[r²SCAN] TiHfCO (P4/mmm, #123), with the lattice vectors of TiHfCN: phonon-limited resistivity at 300 K = 24.9 μΩ cm
[HSE (33% exact exchange) defect energies with PBEsol corrections in mass action] GaSb (dopant: Zn, doping density: 10^17.6/cm³, growth: 500 °C at anion share 0.55) (remark: an upper limit): log10 of the compensating charge per cm³ = 12
[r²SCAN+rVV10] K2PdO2 (Immm): net magnetic moment = 0.00 μB/atom
[r²SCAN] MoP (P-6m2) (remark: without LO-TO splitting): highest zone-center phonon frequency = 410 cm-1; vs experiment: highest zone-centre phonon 409 cm⁻¹ (single crystal, Raman at room temperature)
[r²SCAN+rVV10] SrPd3O4 (Pm-3n), (211) surface: surface energy = 1.61 J/m2
[r²SCAN linear response, mean field] intermetallic Fe3Ni (R-3m, #166), transition: Curie: mean-field Curie temperature by linear response = 2266 K
[PBEsol+DMFT at 600 K] lithium nickel niobium oxide Li5Ni2NbO8 (P2, #3), double counting: following, kelvin: 600: magnetic ions' share of the states at the poorer edge of the gap by DMFT, taken as 0 if there is no gap or a wide band sets it = 1 %
[PBE] intermetallic Tm3Pt (Pm-3m, #221): formation energy = -0.41 eV/atom
[HSE06] AgMoO2(AsO4) (P212121, #19): theoretical band gap = 3.37 eV
[Stillinger-Weber (force field)] Zn3STe2 (I-4m2, #119): bulk modulus = 76 GPa
[r²SCAN+rVV10] 1T-Sc2CCl2: hole mass in the heaviest direction = 44.74 mₑ, holes' distance to the next band at their edge = 0.00 eV, electrons' least distance to the next band, among the states near their edge = 2.95 eV, holes' least distance to the next band, among the states near their edge = 0.00 eV, distance from the electrons' edge to the other spin's = 0.00 eV, distance from the holes' edge to the other spin's = 0.00 eV
[PBE] L10 AuCu (P4/mmm, #123): resistivity times mean free path, ρλ (in the basal plane) = 7.763 10⁻¹⁶ Ω m², resistivity times mean free path, ρλ (along c) = 9.097 10⁻¹⁶ Ω m²